Computed values

At the DFT-r2SCAN level, an YGa contact to ZnO(000-1) shows an interfacial energy of -4.99 J/m². According to DFT-r2SCAN, the Ca-Rh-Ag compound Ca6RhAg2 (No. 189) has an ωp of 2.6 eV, a root-mean-square Fermi velocity of 0.42 ×10⁶ m/s, a D(EF) including both spins of 0.43 per eV per atom, an EPC constant λ of 0.15, a transport electron-phonon coupling constant of 0.16 and a phonon energy at which the cumulative transport electron-phonon coupling reaches half its total of 8.2 meV. According to DD-RSH-CAM, V on La's site in LaVO4 (P21/c) has an ε(2+/3+) − Ev of 1.24 eV and an Ec − ε(2+/3+) of 5.45 eV. According to RS-DDH, ZnGa2S2TeSe (No. 1) (uniaxially strained by +0.8% along [001]) has a calculated bandgap energy of 2.4 eV. At the DFT-r2SCAN level, B1 scandium monoselenide shows a smallest principal value of ħω_p of 6.01 eV, an Ep,mid/Ep,max of the three principal plasma energies of 1, a solar absorptivity of a planar surface of 36 %, a visible light transmission (VLT) at 10 nm film thickness of 80 %, a LSPR quality factor −ε′/ε″ (λ = 633 nm) of 1.52 and an optical reflectance for 633 nm light of 64 %. According to r²SCAN+rVV10, La2Te5 (lanthanum telluride) (No. 63) has a Fermi-level density of states g(EF) in the presence of SOC of 0.18 per eV per atom. According to DFT-HSE06, Pb3SrO4 (lead strontium oxide) (No. 221) has a heat of formation of -1.3 eV per atom. At the the study of a defect (r²SCAN, against HSE06's band edges) level, Co_Cu in Cu3In2GaSe6 (copper indium gallium selenide) (No. 5) shows a defect formation energy at mid-gap under the most favorable growth conditions of 0.04 eV. At the DFT-r2SCAN level, Ba3Zn2Ge4 (barium zinc germanide) (No. 12) shows a shear modulus G of 35.9 GPa, an elastic modulus of 86.0 GPa, a Poisson's ratio of 0.20, a crystallographic density Dx of 5.60 g/cm3, an inverse volume compressibility of 47.0 GPa and a universal elastic anisotropy (AU) of 0.10. At the HSE06 + spin-orbit coupling level, holes in quartz-type boron arsenate (remark: The holes are so heavy that they may hop rather than move in bands, which the calculation assumes) shows a (S²σ/τ)_max at T = 300 K of 22 ×10¹⁰ W/(m K² s), a (S²σ/τ)_max at T = 600 K of 22 ×10¹⁰ W/(m K² s) and a (S²σ/τ)_max at T = 900 K of 20 ×10¹⁰ W/(m K² s). According to r²SCAN+rVV10 shifted to the HSE06 gap, TcSO6F (No. 14) has a direct absorption edge (α = 1 μm⁻¹) of 4.43 eV, a calculated offset of the absorption onset above the band gap of 0.06 eV, a direct absorption edge (α = 10 μm⁻¹) of 4.47 eV, a direct absorption coefficient at 589 nm of 0.00 per μm and an ideal solar cell efficiency for a 0.5 μm thick absorber with direct absorption only of 0.0 %. At the DFT-r2SCAN level, the Sc-Pd-Ga compound ScPdGa2 (No. 62) shows a Pd–Ga nearest-neighbor distance of 2.53 angstrom and a Sc–Ga nearest-neighbor distance of 2.87 angstrom. At the HSE06 + spin-orbit coupling level, electrons in the conduction band of Ca2Bi2O2S3 (No. 12) shows a (S²σ/τ)_max at T = 300 K of 19 ×10¹⁰ W/(m K² s), a (S²σ/τ)_max at T = 600 K of 30 ×10¹⁰ W/(m K² s) and a (S²σ/τ)_max at T = 900 K of 38 ×10¹⁰ W/(m K² s). According to r²SCAN+rVV10, C4H8ClLiO2 (No. 19) has a mean atomic volume of 9 Å³/atom. Experimentally, C4H8ClLiO2 (P212121) has a volume of 9.82 Å³/atom (100 K, diffraction). At the DFT-HSE06 level, a random alloy of Mn0.75Fe0.25SiO3 (P21/c) shows a calculated bandgap energy of 3.3 eV. According to r²SCAN+rVV10, C22H27CoO6Ti (No. 1) has a ⟨V_Bader⟩(Ti) of 8.3 Å³, a ⟨V_Bader⟩(Co) of 13.5 Å³, a ⟨V_Bader⟩(H) of 6.5 Å³, a ⟨V_Bader⟩(C) of 10.2 Å³ and a ⟨V_Bader⟩(O) of 17.1 Å³. At the r²SCAN+rVV10 level, the (11-20) face of CsCd(NO3)Br2 (No. 194) shows a surface semi-local DFT electron affinity (EA) of 3.20 eV and a surface ionisation energy I at the semilocal level of 7.01 eV. According to r²SCAN and r²SCAN+rVV10, B1 rubidium chloride has a highest polar longitudinal optical phonon frequency of 179 cm-1. Experiment gives RbCl (Fm-3m) a zone-centre LO phonon of 173 cm⁻¹ (NaCl structure, 80 K, inelastic neutron scattering). At the r²SCAN+rVV10 level, C12H2AgCl2N4 (P2/c) shows a Vzz(Ag) of 6.40 ×10²¹ V/m², an asymmetry parameter of the electric field gradient at Ag of 0.80, a Vzz(H) of 2.82 ×10²¹ V/m², an asymmetry parameter of the electric field gradient at H of 0.10, a H quadrupolar coupling magnitude of 0.195 MHz and a highest ν_NQR(H) of 0.151 MHz. At the DFT-PBEsol level, MgIn2Se4 (magnesium indium selenide) (No. 97) (4 GPa) shows a calculated bandgap energy of 0.0 eV. At the DFT-r2SCAN level, the (1-22) face of Li-Cu compound Li3Cu8 (No. 2) shows a WF of 4.0 eV. According to PET-OMat-S (machine-learned potential), HNiS2 (No. 31) (remark: doubtful: it includes the strain energy of another functional's geometry) has a heat of formation of -0.2 eV per atom. At the DFT (LDA) level, KRbAuBr3Cl (No. 6) shows a mean atomic volume of 31 Å³/atom. At the PBEsol+DMFT at 600 K with a fixed double counting, paramagnetic level, Ti2Mn3Fe (P63/mmc) (double counting: fixed, bands: pbesol, kelvin: 600) shows a paramagnetic DMFT band gap of 0.0 eV, a mass enhancement m*/m from DFT+DMFT of 1.64, a coefficient of the T-linear electronic heat capacity per formula unit in DMFT of 38.0 mJ/(mol K²), a maximum single-axis long-lived local moment of the paramagnetic phase from DMFT of 0.68 Bohr magnetons and a maximum instantaneous local moment along a single axis (DMFT) of 2.17 Bohr magnetons. According to DFT-r2SCAN, CaCu9Ag2 (R-3m) has an interband contribution to ε2 at 0.5 eV of 85, an interband contribution to ε2 at 0.75 eV of 59, an interband contribution to ε2 at 1 eV of 43, an interband contribution to ε2 at 1.25 eV of 33, an interband contribution to ε2 at 1.5 eV of 19 and an interband contribution to ε2 at 2 eV of 11. At the DFT-r2SCAN level, ErPdSb (erbium palladium antimonide) (No. 216) shows a per-axis rms displacement of Er atoms from equilibrium at 0 K of 0.032 angstrom, a per-axis rms displacement of Pd atoms from equilibrium at 0 K of 0.038 angstrom and a per-axis rms displacement of Sb atoms from equilibrium at 0 K of 0.034 angstrom. According to DFT-HSE06, V_Sr in SrCa8As6 (strontium calcium arsenide) (No. 148) has an ε(1-/0) − Ev of 0.04 eV, an Ec − ε(1-/0) of 2.01 eV, an ε(2-/1-) − Ev of 0.16 eV and an Ec − ε(2-/1-) of 1.89 eV. According to DFT-r2SCAN, the Mg-In-Bi compound Mg4In5Bi (No. 47) (remark: elastically unstable) has a crystallographic density Dx of 6.01 g/cm3. At the DFT-r2SCAN level, InGa3AlAs2Sb3 (No. 8) (6 GPa) shows a minimum optical phonon frequency ω_min at the Γ point (imaginary modes negative) of 34.29 cm-1. At the DFT-PBEsol level, NiCu3Al (I4mm) shows a crystallographic density Dx of 7.879 g/cm3, an avg. NN distance rNN of 2.464 angstrom, an a of 2.948 angstrom, a c lattice constant of 13.40 angstrom and a Ni-site bond length averaged over the 14 nearest neighbours of 2.621 angstrom. According to DFT-r2SCAN, LiYCu2As2 (P-3m1) has a resistivity–mean free path product along the worst axis of 120 ×10⁻¹⁶ Ω m². According to DFT-r2SCAN, δ-erbium(III) sulfide (No. 11) has a C11 of 143 GPa, a C12 of 44.5 GPa, a C13 of 59.2 GPa, a C22 of 128 GPa, a C23 of 45.6 GPa and a C33 of 113 GPa.